Computed values

- strontium fluoride (No. 129): PBEsol G_VRH 24.37 GPa, aggregate Young's modulus Y (VRH) 65.10 GPa, elastic stiffness constant C11 109.4 GPa, elastic stiffness constant C12 19.09 GPa, elastic stiffness constant C13 53.35 GPa; vs expt.: SrF2 (Fm-3m): Young's modulus = 88 GPa (298 K); SrF2 (cubic, Fm-3m): shear modulus = 35 GPa (polycrystal, 293 K)
- Ca2AlTaO6 (No. 225): SevenNet-0 (machine-learned potential) lowest optical phonon frequency at Γ (imaginary shown as negative) -189.7 cm^-1
- HgC4N2H4Cl2 (No. 12): r2SCAN+rVV10 and r2SCAN electron–LO-phonon coupling constant αe 4.55, polaronic binding energy of a conduction electron 100 meV, polaronic electron mass 5.3 m₀, Frohlich coupling strength for holes 4.25, hole polaron binding energy 95 meV, averaged LO-phonon energy ELO 21 meV
- YbPdSn (Pnma): r2SCAN Drude plasma energy ħΩ_p 3.00 eV, Fermi-surface rms average of vF 2.92 ×10⁵ m/s, figure of merit ρ0λ 17.5 ×10⁻¹⁶ Ω m², min. plasma freq. 2.55 eV, largest principal value of ωp 3.28 eV, ρ0λ along the best axis 14.2 ×10⁻¹⁶ Ω m²
- Ti3NiIr2Zn2Al (No. 38): r2SCAN EFG Vzz (Ni) 5.24 ×10²¹ V/m², Ni-site field-gradient asymmetry parameter 0.10, magnitude of e²qQ/h at the Ni site 20.5 MHz, highest nuclear quadrupole resonance frequency of nickel 10.3 MHz, EFG Vzz (Zn) 3.80 ×10²¹ V/m², Zn-site field-gradient asymmetry parameter 0.33
- BaNiAs (No. 194): r2SCAN magnetization M 0.1 μB/atom
- beta-gallium(II) sulfide: r2SCAN+rVV10 average volume per atom 22 Å³ per atom; vs expt.: volume = 21.57 Å³/atom (diffraction)
- Y5Nb2O12 (No. 12): r2SCAN energy above the hull (EAH) 17 meV atom⁻¹, atomisation energy per atom 7.14 eV per atom, crystal density 5.35 g cm⁻³
- Cu3In2(PO4)4 (No. 14): r2SCAN+U energy above the hull (EAH) 2 meV atom⁻¹, crystal density 4.49 g cm⁻³; vs expt.: density = 4.519 g/cm³ (monoclinic, calculated from X-ray cell)
- PaPdGa4Ge (No. 123): r2SCAN B0 109 GPa
- Ba3Ca13 (No. 187): r2SCAN saturation magnetization 0.00 T
- VRuRhAl (No. 216): r2SCAN V-3d N(EF) per eV per V atom 2.44, Ru-4d N(EF) per eV per Ru atom 0.39, Rh-4d N(EF) per eV per Rh atom 0.73, Al-3p N(EF) per eV per Al atom 0.041
- Y8Pt3Se4S (R-3m): HSE06 calculated bandgap energy 0.0 eV
- Ag4BiF8 (No. 166): r2SCAN Ag-4d N(EF) per eV per Ag atom 0.93, Bi-6s N(EF) per eV per Bi atom 0.002, Bi-6p N(EF) per eV per Bi atom 0.005, F-2p N(EF) per eV per F atom 0.23
- WRu4Al3 (No. 139), ε_[100] = -1.5%, uniaxial: PBEsol density of electronic states g(E) within roughly 0.2 eV on either side of the Fermi level 0.333 states/eV per atom, tension-positive uniaxial stress -5.157 GPa
- gallium dibromide (No. 12), under 3 GPa pressure: LDA hole conductivity effective mass (directional harmonic mean) 0.550 m₀
- Dy2Fe17N3 (No. 166): r2SCAN net magnetisation without the 4f contribution 44.29 μB per formula unit, magnetisation excluding the 4f contribution 1.89 T, spin polarization P at EF (%, excl. 4f moments) 11
- Sr4Ag3Sn (No. 25): r2SCAN stiffness coefficient c44 16.9 GPa, stiffness coefficient c55 12.5 GPa, stiffness coefficient c66 22.7 GPa
- Nb2W4C3N3 (No. 156): MS1 (remark: doubtful: it includes the strain energy of another functional's geometry) ΔHf -0.3 eV per atom
- LaTa2Ir2 (No. 139): r2SCAN average interband ε₂ between 800 and 2500 nm 21
- K2Np2Se5 (No. 64): r2SCAN+rVV10 nearest-neighbour bond length d(Np–Se) 2.84 Å, nearest-neighbour bond length d(K–Se) 3.23 Å
- TiNiGe (No. 62), free holes: HSE06+SOC absolute Seebeck coefficient S(T = 900 K) at doping level N = 1e+18 cm⁻³ -22 μV/K, absolute Seebeck coefficient S(T = 900 K) at doping level N = 1e+19 cm⁻³ -21 μV/K, absolute Seebeck coefficient S(T = 900 K) at doping level N = 1e+20 cm⁻³ -13 μV/K, absolute Seebeck coefficient S(T = 900 K) at doping level N = 1e+21 cm⁻³ 50 μV/K
- GaSe2 (No. 2), 600 K: r2SCAN+rVV10 wavenumber below which modes carry 50% of the heat in a polycrystal with 100 nm grains 48 cm^-1, wavenumber below which modes carry 90% of the heat in a polycrystal with 100 nm grains 113 cm^-1
- UCo5Si3 (No. 123), biaxially strained by +1.5% in the (001) plane: PBEsol density of electronic states g(E) within roughly 0.2 eV on either side of the Fermi level 1.522 states/eV per atom, spin polarization P close to the Fermi level 32.09 %, largest local spin magnetic moment μ_spin 1.359 μB, strain-induced change in total energy -5.188 meV atom⁻¹, avg. in-plane stress (+ = tension) 3.414 GPa